Calculated properties

| compound | symmetry | system | theory | remark | result | measured |
|---|---|---|---|---|---|---|
| PbFe3(P2O7)2 | P21/c | - | r2SCAN+U | - | electrons per atom (filled shells, Pb 6s) 2.0; band centre from the valence band top (filled shells, Pb 6s) -6.70 eV; electrons per atom (filled shells, Pb 6p) 0.8; band centre from the valence band top (filled shells, Pb 6p) -5.41 eV; electrons per atom (filled shells, Fe 3d) 6.2; band centre from the valence band top (filled shells, Fe 3d) -3.31 eV | - |
| trigonal MnAl2Pd9 | P-3m1, trigonal | - | r²SCAN | - | magnetic moment 0.38 μB/atom | - |
| rhombohedral Hf6AlN | R-3, rhombohedral | - | GGA-PBEsol | - | density of states within about 0.2 eV of the Fermi level 0.831 states/eV per atom; shear modulus (Hill average) 53.73 GPa; Young's modulus (Hill average) 142.0 GPa; elastic constant C11 208.0 GPa; elastic constant C12 92.69 GPa; elastic constant C13 85.27 GPa | - |
| cubic Zn2ZrO4 | Fd-3m, cubic | - | r²SCAN | without LO-TO splitting | highest zone-center phonon 753 cm-1 | - |
| Hf5ZrGa3N3 | Cm | - | r²SCAN | - | mean distance from Hf to its 3 nearest neighbours 2.240 Å; mean distance from Zr to its 3 nearest neighbours 2.267 Å | - |
| triclinic strontium lithium aluminum nitride (LiSrAl3N4) | P-1, triclinic | - | vdW-DF2 | - | formation energy -1.35 eV/atom | - |
| monoclinic Ta3Nb6Rh | P2_1/m, monoclinic | - | r²SCAN | - | nearest neighbours (Nb–Rh) 2.75 Å; nearest neighbours (Ta–Nb) 2.77 Å; nearest neighbours (Nb–Nb) 2.82 Å | - |
| a-O0.6364La0.1818Hf0.1818 | - | Ag at an interstitial site (Ag_i), average over defect sites, E_F − E_VBM = 0 eV, fcc Ag reference | r²SCAN | the same calculation in HSE06 failed its lab check; a learned potential made the glass | formation energy (charge +2) -0.51 eV; formation energy (charge +1) -0.21 eV; formation energy (charge 0) 3.12 eV; formation energy (charge -1) 5.86 eV | - |
| tetragonal Ba3Hf2O7 | I4/mmm, tetragonal | - | r2SCAN shifted to the HSE06 gap | - | refractive index at long wavelengths 1.98; electronic permittivity 3.93; refractive index at 589 nm 2.02; birefringence at long wavelengths 0.023; birefringence at 589 nm 0.025; Abbe number 41 | - |
| monoclinic Sn3(SO4)2(SeO4)4 | P2_1/c, monoclinic | - | G0W0 with spin-orbit coupling | - | computed band gap 5.44 eV | - |
| monoclinic C16H14MnN8 | P2_1/c, monoclinic | - | r2SCAN+rVV10 | - | gap slope with pressure -25.0 meV/GPa; computed gap slope with log volume 0.24 eV; computed least direct gap slope with log volume 0.24 eV; log moment slope with log volume -0.05; hydrostatic bulk modulus 9.6 GPa | - |
| LaScZnAl | F-43m | - | r²SCAN | - | volume 23.2 Å³/atom | - |
| trigonal Sr2LaFe3O9 | P-3m1, trigonal | - | r2SCAN+U | - | shear modulus 98.5 GPa; Young's modulus 248 GPa; Poisson ratio 0.26; density 5.96 g/cm³; hydrostatic bulk modulus 172 GPa; universal anisotropy index 0.06 | - |
| triclinic C15H10N4O2 | P-1, triclinic | - | r2SCAN+rVV10 | - | nearest neighbours (C–H) 1.08 Å; nearest neighbours (C–O) 1.21 Å; nearest neighbours (N–N) 1.29 Å; nearest neighbours (C–N) 1.36 Å; nearest neighbours (C–C) 1.38 Å | - |
| orthorhombic Ti3VIr2 | Pmmm, orthorhombic | - | r²SCAN | - | formation energy -0.70 eV/atom | - |
| cubic Sc2O3 | Ia-3 | Si on Sc's site | HSE | - | net spin moment (charge +1) 0 μB; net spin moment (charge -1) 0 μB | - |
| tetragonal BaGaSiF | P4/nmm, tetragonal | - | BLYP | - | computed band gap 0.00 eV | - |
| orthorhombic AcPd2F8 | Immm, orthorhombic | - | r²SCAN | - | states at the Fermi level per eV per atom of its element (Pd 4d) 0.61; states at the Fermi level per eV per atom of its element (Ac 6d) 0.006; states at the Fermi level per eV per atom of its element (Ac 5f) 0.007; states at the Fermi level per eV per atom of its element (F 2p) 0.055 | - |
| orthorhombic HfNb2In | Imm2, orthorhombic | - | r²SCAN | - | colour CIELAB (L*) 77; colour CIELAB (a*) 4; colour CIELAB (b*) 2; colour CIELAB (C*) 5 | - |
| trigonal Hf4S3Se3Te2 | P3m1, trigonal | neutral vacancy on the Hf sublattice (VHf) (site 3 of 4), pure-element reservoirs, 36-atom supercell | rev-vdW-DF2 | - | formation energy 4.30 eV | - |
| hexagonal RuIr3 | P-6m2, hexagonal | Pd at the Ir position (PdIr) (next to 12 Ir), 1/27 substitution | PET-MAD-S 1.6 (machine-learned potential) | - | substitution energy 0.25 eV | - |
| monoclinic silicon monophosphide (SiP) | C2/m, monoclinic | under uniaxial strain of +1.5% in the [010] direction | rVV10 | without LO-TO splitting | highest zone-center phonon 522 cm-1 | unstrained SiP (Cmc21): highest zone-centre phonon = 554 cm⁻¹ (polarised Raman) |
| orthorhombic GdRhPt | Imma, orthorhombic | - | r²SCAN | - | unscreened plasma energy of free electrons 4.04 eV; least unscreened plasma energy over polarisations 3.92 eV; plasmonic quality −ε1/ε2 at 633 nm 0.13; sunlight absorbed by an opaque piece 38 %; daylight through a 10 nm film 17 %; width of hyperbolic range 0.00 eV | - |
| monoclinic BaCu3Si2 (001) | C2/m, monoclinic | - | r²SCAN | - | work function 1.52 eV | - |
| rhombohedral ZnMg | R-3m, rhombohedral | - | HSE | - | lowest optical phonon at the zone centre (negative if imaginary) 65.61 cm⁻¹ | - |
| 2H-molybdenum(IV) sulfide | - | F–vacancy defect pair (FS–VS) | HSE | F_S–v_S(+1) has its parts in two layers | binding energy (positive if they attract) (F_S(+1) + v_S(0) → F_S–v_S(+1)) 0.01 eV | - |
| monoclinic LaPdBi2 | C2/m, monoclinic | - | BEEF-vdW | - | density of states within about 0.4 eV of the Fermi level 0.583 states/eV per atom | - |
| tetragonal LaRhAsO | P4/nmm, tetragonal | - | r²SCAN | - | field gradient Vzz (La) 5.57 ×10²¹ V/m²; field gradient's asymmetry (La) 0.00; quadrupole coupling size (La) 27.8 MHz; highest NQR line (La) 5.95 MHz; field gradient Vzz (Rh) 1.38 ×10²¹ V/m²; field gradient's asymmetry (Rh) 0.00 | - |
| tetragonal Mo7Ir | I4/mmm, tetragonal | - | PET-OMat-S (machine-learned potential) | without LO-TO splitting | highest zone-center phonon 244 cm-1 | - |
| orthorhombic YFe2GaC | Cmcm, orthorhombic | - | r²SCAN | - | formation energy -0.30 eV/atom | - |
| M-type hexaferrite strontium ferrite | - | - | r²SCAN | - | lattice constant a 5.860 Å; lattice constant c 22.975 Å | a = 5.88 Å |
| HoPdAl | Pnma | - | r²SCAN | metallic, and in good metals electrons carry most of the heat | bulk over shear modulus 2.98; longitudinal sound speed 4.27 km/s; transverse sound speed 2.06 km/s; mean sound speed 2.31 km/s; Debye temperature 256 K; minimum lattice thermal conductivity 0.65 W/(m K) | - |